[r2SCAN] Be4Si3CN8 [C2]: volume per atom = 8 A^3/atom
[PET-OMAD-S (machine-learned potential)] BaO3Sn [Cmcm, #63]: volume per atom = 14 A^3/atom [observed: BaO3Sn (Pm-3m): volume 13.87 Å³/atom (diffraction)]
[B3LYP] AsIn2O8V [Amm2, #38]: volume per atom = 14 A^3/atom
[PET-OMAD-S+D3(BJ) (machine-learned potential)] HfIn3Sc3Se8 [R-3m, #166]: volume per atom = 24 A^3/atom